- NiGe/β-Ga2O3(100) contact: r2SCAN with HSE06 band edges (remark: this method failed its lab check) Schottky barrier height for electrons 0.33 eV, Schottky barrier height for holes 3.85 eV
- monoclinic ScPd3Ge2 [C2/m]: r²SCAN ρλ along the worst axis 34.0 ×10⁻¹⁶ Ω m²
- triclinic barium hexafluoroarsenate (Ba(AsF6)2) [P-1]: r2SCAN+rVV10 volume 13.0 A^3/atom
- orthorhombic TiPdGe [Pnma]: r2SCAN+DMFT at 600 K with a fixed double counting minimum of the magnetic-ion character at the VBM and at the CBM (DMFT, 0 if gapless or if the gap is set by a wide band) 0.00 %
- monoclinic CuAg3Cd2Sn2Se8 [C2]: HSE06 computed E_g 0.63 eV
- cubic WFeGe [F-43m]: r2SCAN shifted to the HSE06 gap refractive index n (λ → ∞) 4.67, optical dielectric constant 21.8, real part of the complex refractive index at 589 nm 6.31, energy at which direct absorption first reaches 1 per micrometre 1.83 eV, computed excess of the optical onset over the energy gap 1.00 eV, energy at which direct absorption first reaches 10 per micrometre 2.20 eV
- Ti5Ru4Ga [P4/mmm]: r²SCAN ε″ (interband, 0.5 eV) 56, ε″ (interband, 0.75 eV) 45, ε″ (interband, 1 eV) 31, ε″ (interband, 1.25 eV) 24, ε″ (interband, 1.5 eV) 27, ε″ (interband, 2 eV) 33
- CsCl-type thallium(I) bromide: HSE06+D3 volume 30.3 A^3/atom [observed: volume = 31.52 Å³/atom (diffraction)]
- cubic Tl3AsS3 [P213]: r2SCAN+rVV10 G 10 GPa, Young's modulus E 26 GPa
- tetragonal MgPd12Ga3 [P4/mmm]: r²SCAN principal component of the electric field gradient at the magnesium site 0.13 ×10²¹ V/m², EFG asymmetry (Mg) 0.00, Mg quadrupolar coupling constant C_Q (absolute value) 0.628 MHz, highest zero-field quadrupole resonance frequency of the Mg nuclei 0.188 MHz
- tetragonal Pd2AuBi [P4/mmm]: r2SCAN+rVV10 net magnetic moment μ 0.00 Bohr magnetons per atom
- rhombohedral FeC4O4·2H2O [R-3]: r2SCAN+U+rVV10 nearest-neighbour H–O distance 0.98 Å, nearest-neighbour C–O distance 1.25 Å, nearest-neighbour Fe–O distance 2.06 Å
- tetragonal Nb2CoRu5B2 [P4/mbm]: r²SCAN site-projected magnetic moment of Co 2.35 μB
- NbB/BAs(001) contact: r2SCAN with HSE06 band edges (remark: this method failed its lab check) Schottky barrier height for electrons 1.55 eV, Schottky barrier height for holes 0.21 eV
- cubic In7Te [Fm-3m]: GGA-PBEsol computed E_g 0.00 eV
- orthorhombic Mg2SnSe4 [Pnma]: r2SCAN+rVV10 B/G 2.01, longitudinal acoustic velocity 4.17 km/s, shear sound velocity 2.28 km/s, Debye velocity 2.54 km/s, Θ_D 259 K, minimum phonon thermal conductivity 0.57 W/(m·K)